Simulation summary

formula, symmetry, case, experimental value, method, result
B3 zinc monoxide, -, "+3% biaxial strain in the (111) plane, other dimensions held", -, PBE+D4+U, "energy relative to the unstrained cell 18.36 meV/atom; mean in-plane stress, positive in tension 9.094 GPa"
tetragonal lithium gallium ditelluride, "P41212, no. 92", -, -, r²SCAN+D4, net moment 0.0 μB/atom
rhombohedral W2TiC3, "R3m, no. 160", -, -, r2SCAN meta-GGA, net moment 0.0 μB/atom
KBaBi, P63/mmc, -, -, HSE06 hybrid DFT, computed least direct gap 0.36 eV
orthorhombic TaTlSe3, "Cmc21, no. 36", -, -, HSE06 hybrid DFT, computed band gap 0.0 eV
cubic disilver oxide, -, -, "density 7.1 g/cm³ (293 to 298 K), cohesive energy 849.32 kJ/mol (enthalpy of atomisation at 298.15 K)", r²SCAN+rVV10, density 7.28 g/cm³; energy above competing phases 29 meV/atom; cohesive energy 3.19 eV/atom
trigonal ordered In0.5Ga0.5P, "P3m1, no. 156", +2.4% uniaxial strain along [0001], -, DFT (PBEsol), volume 23 Å³/atom
orthorhombic Rb2NbO6As, "C2221, no. 20", -, -, r2SCAN meta-GGA, energy of formation -2.2 eV/atom
tetragonal Zn3AgLa, "I4mm, no. 107", -, -, r2SCAN meta-GGA, volume 20 Å³/atom
rock-salt NaCl, Fm-3m, at 8 GPa, "NaCl (Fm-3m) at ambient pressure: volume 21.99 Å³/atom (293 K, diffraction)", PET-MAD-S 1.6 (machine-learned potential), volume 18 Å³/atom
orthorhombic IrY4Ge3, "Pmm2, no. 25", -, -, r2SCAN meta-GGA, net moment 0.0 μB/atom
tetragonal Al4IrTbSi2, "P4/mmm, no. 123", no spin, -, DFT (PBE), density 5.97 g/cm³; states at Fermi level 0.26 per eV per atom
AgAu, P3m1, -, "Ag0.5Au0.5 (alloy, Fm-3m): formation enthalpy -0.95 kcal/mol (solid solution)", DFT (PBE), energy of formation 0.0 eV/atom
tetragonal Na2CsBAs2, "I4/mmm, no. 139", -, -, DD-RSH-CAM with spin-orbit coupling, computed excess of the least direct gap over the band gap by DD-RSH-CAM 0.15 eV
monoclinic Sn2SiSe4, "Pc, no. 7", -, -, r2SCAN meta-GGA, energy above competing phases 42 meV/atom
AlB3N2P2, Cm, "sheet, 2 layers", -, PET-OMAD-S+D3(BJ) (machine-learned potential), cleavage energy 0.5 J/m2